DFT results

Cu2MnS3SeSn in Cm / HSE06 / high-frequency relative permittivity 7.17 / refr. index 2.68 / birefringence magnitude 0.119 / normal-incidence reflectivity from ε∞ 0.208 / αel 27.1 Å³ per formula unit
F7SiY in P2_1 / r2SCAN / high-frequency relative permittivity 2.10 / ε_ion 4.15 / refr. index 1.45 / birefringence magnitude 0.012 / normal-incidence reflectivity from ε∞ 0.034 / αel 7.14 Å³ per formula unit
paraelectric P2S6Sn2 / HSE06 / high-frequency relative permittivity 6.76 / refr. index 2.60 / birefringence magnitude 0.233 / normal-incidence reflectivity from ε∞ 0.198 / αel 37.8 Å³ per formula unit [measured: P2S6Sn2 (Pc): refractive index 2.8 (single crystal, at 1313 nm)]
FeNbF6 in P-1 / HSE06 / high-frequency relative permittivity 2.39 / refr. index 1.55 / birefringence magnitude 0.037 / normal-incidence reflectivity from ε∞ 0.046 / αel 8.63 Å³ per formula unit
CrInO6Sr3 in R-3c / r²SCAN+U and HSE06 / high-frequency relative permittivity 3.87 / ε_ion 8.63 / refr. index 1.97 / birefringence magnitude 0.138 / normal-incidence reflectivity from ε∞ 0.106 / αel 17.7 Å³ per formula unit
breyite (CaO3Si) in P-1 / r2SCAN / high-frequency relative permittivity 2.80 / ε_ion 5.82 / refr. index 1.67 / birefringence magnitude 0.031 / normal-incidence reflectivity from ε∞ 0.063 / αel 5.61 Å³ per formula unit [measured: refractive index 1.632 (wollastonite, at 589 nm, single listed value), size of the birefringence 0.014 (wollastonite, at 589 nm, gamma minus alpha)]
BaLu2O4 in Pnma / r2SCAN / high-frequency relative permittivity 4.09 / minimum optical phonon frequency at q = 0 50 1/cm / highest zone-centre vibrational frequency including the LO shift 576 1/cm
O3SrZn2 in Immm / r2SCAN / high-frequency relative permittivity 4.15 / minimum optical phonon frequency at q = 0 96 1/cm / highest zone-centre vibrational frequency including the LO shift 642 1/cm
Al2CrCuS8Ti2 in Cm / r²SCAN+U and HSE06 / high-frequency relative permittivity 7.46 / ε_ion 4.79 / refr. index 2.73 / birefringence magnitude 0.096 / normal-incidence reflectivity from ε∞ 0.215 / αel 41.7 Å³ per formula unit
CoO4Rh2 in Fd-3m / HSE06 / high-frequency relative permittivity 6.15 / refr. index 2.48 / birefringence magnitude 0.000 / normal-incidence reflectivity from ε∞ 0.181 / αel 11.7 Å³ per formula unit
B2CS in I-42d / r2SCAN / high-frequency relative permittivity 7.43 / ε_ion 1.48 / refr. index 2.73 / birefringence magnitude 0.118 / normal-incidence reflectivity from ε∞ 0.215 / αel 5.75 Å³ per formula unit
Ag2F7FeMg weberite / HSE06 / high-frequency relative permittivity 2.50 / refr. index 1.58 / birefringence magnitude 0.016 / normal-incidence reflectivity from ε∞ 0.051 / αel 11.5 Å³ per formula unit
weberite-type Ho3O7Ta / HSE06 / high-frequency relative permittivity 3.98 / refr. index 1.99 / birefringence magnitude 0.042 / normal-incidence reflectivity from ε∞ 0.110 / αel 17.1 Å³ per formula unit
Cu2GdO4 in C2/c / r²SCAN and HSE06 / high-frequency relative permittivity 5.89 / ε_ion 6.61 / refr. index 2.43 / birefringence magnitude 0.546 / normal-incidence reflectivity from ε∞ 0.173 / αel 11.5 Å³ per formula unit
Ag2O11Ta4 in R-3c / r²SCANh / high-frequency relative permittivity 5.15 / minimum optical phonon frequency at q = 0 47 1/cm / highest zone-centre vibrational frequency including the LO shift 903 1/cm
3R-AlCuO2 / r2SCAN / high-frequency relative permittivity 5.22 [measured: electronic permittivity 5.1 (single crystal, in the basal plane, fit to refractive-index dispersion from interference fringes)]